Ag3Al4 (space group I4mm, tetragonal)
functional: r2SCAN meta-GGA
volume per atom: 16 Å³/atom

KLaO2 (space group R-3m)
functional: DFT-LDA
volume per atom: 18 Å³/atom
measured: volume = 18.49 Å³/atom (diffraction)

Ge2P3N (space group P21, monoclinic)
functional: PET-OMAD-S (machine-learned potential)
volume per atom: 16 Å³/atom

C7H5Cl2FN2O3 (space group P-1)
functional: r²SCAN+rVV10
volume per atom: 11 Å³/atom
measured: volume = 11.38 Å³/atom (173 K, diffraction)

ilmenite-type LiAsO3
functional: r2SCAN meta-GGA
volume per atom: 9 Å³/atom
measured: volume = 9.48 Å³/atom (diffraction)

LiAg3Ru2O6 (space group C2/m, monoclinic)
functional: DFT (PBEsol)
volume per atom: 12 Å³/atom
measured: volume = 12.36 Å³/atom (298 K, diffraction)

Ta3V2Re6Si (space group Cmmm, orthorhombic)
functional: PET-MAD-S 1.6 (machine-learned potential)
volume per atom: 15 Å³/atom

MgY2SnO6 (space group R-3, rhombohedral)
functional: DFT (PBEsol)
volume per atom: 12 Å³/atom

ordered Cs0.25K0.75H (space group I4/mmm, tetragonal)
functional: r²SCAN+rVV10
volume per atom: 25 Å³/atom

Cu2MgSbS4 (space group I-42m, tetragonal)
functional: r2SCAN meta-GGA
volume per atom: 21 Å³/atom

Hf2NiSi3 (space group Fmmm, orthorhombic)
functional: r2SCAN meta-GGA
volume per atom: 15 Å³/atom

CoSn2 (space group Fm-3m, cubic), +0.5% biaxial strain in the (001) plane
functional: MACE-MPA-0 (machine-learned potential)
volume per atom: 20 Å³/atom
measured: unstrained CoSn2 (I4/mcm): volume = 18.42 Å³/atom (diffraction)